Q: What does r2SCAN+rVV10 give for CsSmZnTe3 [Cmcm]?
A: The cell volume per atom is 36 Å^3/atom.
In experiments on it, the volume is 36.31 Å³/atom (153 K, diffraction).

Task: estimate the HSE06 hybrid DFT result for W$_6$AlGa$_2$C$_3$ [Cm].
Answer: cell volume per atom 13 Å^3/atom

Task: estimate the r2SCAN+rVV10 with HSE06 band edges result for a titanium monoboride (101)/rubidium trisulfide (110) Schottky contact (remark: this method failed a lab check: a barrier's change between two metals on one substrate).
Answer: n-type Schottky barrier height 2.00 eV and p-type Schottky barrier height 0.40 eV

Q: What does r2SCAN meta-GGA give for SrCaAg2F6 [P21/c]?
A: The first-neighbor distance r(Ca–F) is 2.23 angstrom, the first-neighbor distance r(Ag–F) is 2.37 angstrom and the first-neighbor distance r(Sr–F) is 2.38 angstrom.

Q: What does r2SCAN meta-GGA give for Co$_2$Mn$_3$S$_8$ [C2/m]?
A: The largest magnetic moment from the spin density integrated over an atomic sphere is 4.25 Bohr magnetons.

Q: What does r2SCAN meta-GGA give for Sr2Au3Zn2 [Cmcm]?
A: The formation energy is -0.6 eV atom⁻¹.

Q: What does r2SCAN meta-GGA give for V$_4$Pt$_2$CN [P$\bar{3}$m1]?
A: The density of electronic states at ε$_F$ is 0.62 per eV per atom.

Task: estimate the DFT (PBEsol) result for Sc$_4$O$_4$N [R$\bar{3}$m].
Answer: shear modulus μ 84 GPa and Young's modulus E 217 GPa